DFT results

Crystal & Space group & System & measured & Functional & Volume [Å³/atom] \\
\hline
Hf3 N4 & Pnma, orthorhombic & - & Hf3 N4 (I-43d): volume 10.75 Å³/atom (diffraction) & r2SCAN & 12 \\
Br3 K2 Tl1 & Immm, orthorhombic & - & - & mBEEF & 38 \\
Ba1 O9 Ti4 & Pmmn, orthorhombic & - & - & r2SCAN & 12 \\
Al1 B1 Ga2 P3 Sb1 & P3m1, trigonal & +1.5% equibiaxial strain in (0001) & - & PBEsol & 20 \\
Co4 N1 Ni4 & I4/mmm, tetragonal & uniaxial strain ∥ [001]: +1.2% & - & PBEsol & 10 \\
antiperovskite Nd3InN & - & - & volume 24.70 Å³/atom (diffraction) & r2SCAN & 25 \\
Ge1 Rh1 Tm1 & Pnma, orthorhombic & - & - & r2SCAN & 18 \\
Hg4 S2 Se1 Te1 & I-42m, tetragonal & - & - & r2SCAN+rVV10 & 29 \\
Hg3 Se4 Tl2 & C2/c, monoclinic & - & volume 27.26 Å³/atom (293 K, diffraction) & r2SCAN+rVV10 & 28 \\
HgBiOSe & C2 & - & - & PBEsol & 22 \\
Mg1 Ni2 Zr1 & P4_2/mmc, tetragonal & - & - & r2SCAN & 15 \\
Ag2CoF5 & Pbam & - & - & r2SCAN+U+rVV10 & 12 \\